{"compound": "HoB12H12", "space_group": "C2/c", "method": "r2SCAN", "E_f [eV/atom]": -0.3}
{"compound": "alpha-tungsten monocarbide", "method": "revPBE+D3", "E_f [eV/atom]": -0.2, "lab value": "formation enthalpy = -40.1 kJ/mol, or -0.208 eV per atom (at 298 K, by combustion calorimetry)"}
{"compound": "Y-Zn-Al compound YZnAl4", "space_group": "F-43m", "method": "HSE06", "remark": "doubtful: it includes the strain energy of another functional's geometry", "E_f [eV/atom]": -0.2}
{"compound": "α-anhydrous cadmium sulfate", "space_group": "Pmn2_1", "method": "HSE06", "E_f [eV/atom]": -1.4, "lab value": "formation enthalpy = -935 kJ/mol (298 K)"}
{"compound": "magnesium cadmium mercury oxide MgCd3HgO5", "space_group": "P1", "method": "HSE06", "E_f [eV/atom]": -1.2}
{"compound": "Hf3ZrNi2Ga6", "space_group": "R3m", "method": "SevenNet-0 (machine-learned potential)", "E_f [eV/atom]": -0.5}
{"compound": "ScNiAs", "space_group": "P-62m", "method": "r2SCAN+rVV10", "E_f [eV/atom]": -1.1}
{"compound": "WMo2Se2Te4", "space_group": "P-6m2", "method": "r2SCAN+rVV10", "E_f [eV/atom]": -0.4}
{"compound": "LiBH4", "space_group": "Pnma", "method": "r2SCAN", "E_f [eV/atom]": -0.4, "lab value": "formation enthalpy = -190.8 kJ/mol (298 K)"}
{"compound": "InGa2P2As", "space_group": "I-4m2", "method": "r2SCAN", "E_f [eV/atom]": -0.4}
{"compound": "Ba-Pd-In compound Ba3Pd2In", "space_group": "P2_1/c", "method": "r2SCAN", "E_f [eV/atom]": -0.5}
{"compound": "Nd2Te3 (dineodymium tritelluride)", "space_group": "Pnma", "method": "optB88-vdW", "E_f [eV/atom]": -1.5, "lab value": "Nd2Te3 (phase not stated): formation enthalpy = -190 kcal/mol (298 K)"}
{"compound": "cesium silver chloride Cs2AgCl7", "space_group": "I4/mmm", "method": "r2SCAN+rVV10", "E_f [eV/atom]": -1.2}
{"compound": "Y-Pd-Au-Al compound Y2PdAuAl4", "space_group": "Amm2", "method": "r2SCAN", "E_f [eV/atom]": -0.8}
{"compound": "Rb2WF4Cl2", "space_group": "C2/m", "method": "r2SCAN+SOC", "remark": "doubtful: it includes the strain energy of another functional's geometry", "E_f [eV/atom]": -2.4}
{"compound": "Ba-Ni-Zn compound Ba2NiZn6", "space_group": "P-3m1", "method": "r2SCAN", "E_f [eV/atom]": -0.1}